First-principles data

compound & symmetry & case & method & volume [Å³/atom] & experimental value \\
\hline
Mo$_{2}$Ti$_{3}$Si$_{2}$C$_{7}$ & R3m & - & HSE06 & 12.1 & - \\
CsSb$_{2}$S$_{4}$ & P$\bar{1}$ & - & r²SCAN & 30.0 & - \\
AgInSe$_{2}$ (silver indium selenide) & P4$_{2}$/m & uniaxial strain ε = -1% along [100] & r²SCAN & 33.4 & unstrained AgInSe2 (I-42d): volume 27.27 Å³/atom (diffraction) \\
VScBa$_{2}$O$_{6}$ & Fm$\bar{3}$m & - & r²SCAN & 13.0 & - \\
HgGeO3 & R-3c, No. 167 & - & PBEsol & 10.8 & - \\
Na2PH & Cmcm & - & r²SCAN & 20.1 & - \\
Fe$_{4}$NaSb$_{12}$ & R3 & - & r²SCAN & 25.6 & - \\
Ga$_{2}$InAg$_{3}$Se$_{6}$ & I$\bar{4}$ & - & r2SCAN+rVV10 & 25.5 & - \\
CsCO$_{2}$N$_{4}$ & P$\bar{1}$ & - & r²SCAN & 15.3 & volume 15.01 Å³/atom (153 K, diffraction) \\
NbMoGe4 & C2/m & - & r²SCAN & 15.6 & - \\
ZnAg$_{2}$Pd$_{2}$ & I4/mmm & - & HSE06 & 15.7 & - \\
ZnHgCd$_{2}$S$_{4}$ & Pm & Pm chemical order, 46% hetero-pairs & WC & 23.2 & - \\
C2Br3N & Cmc21 & at 3 GPa & HSE06+D3 & 20.6 & - \\
graphane (CH) & P$\bar{3}$m1 & - & r2SCAN+rVV10 & 6.4 & - \\
AlFe$_{3}$Er$_{2}$ & R$\bar{3}$m & - & r²SCAN & 16.9 & - \\
Ni2B & I4/mcm & +0.5% uniaxial strain along [001] & AM05 & 8.5 & unstrained Ni2B (I4/mcm): volume 8.82 Å³/atom (diffraction) \\
SnO$_{2}$ (tin dioxide) & P6$_{3}$22 & - & HSE06 & 24.7 & SnO2 (P42/mnm): volume 11.91 Å³/atom (diffraction) \\
Ge$_{2}$RuNbO$_{6}$ & R3 & - & r2SCAN+rVV10 & 13.8 & - \\
PdAu3 & I4/mmm & - & r²SCAN & 16.8 & - \\
TiTaV2C4 & C2/m & - & PBEsol & 9.6 & - \\
PdCo$_{2}$K$_{2}$Se$_{4}$ & Fmmm & - & r²SCAN & 24.3 & - \\
Pt$_{3}$Zr$_{3}$GeSi$_{2}$ & Imm2 & - & PBEsol & 18.8 & - \\
InPd$_{4}$Sr & F$\bar{4}$3m & - & r²SCAN & 18.8 & - \\
YGeNO$_{2}$ & Imma & - & SevenNet-l3i5+D3(BJ) (machine-learned potential) & 10.9 & - \\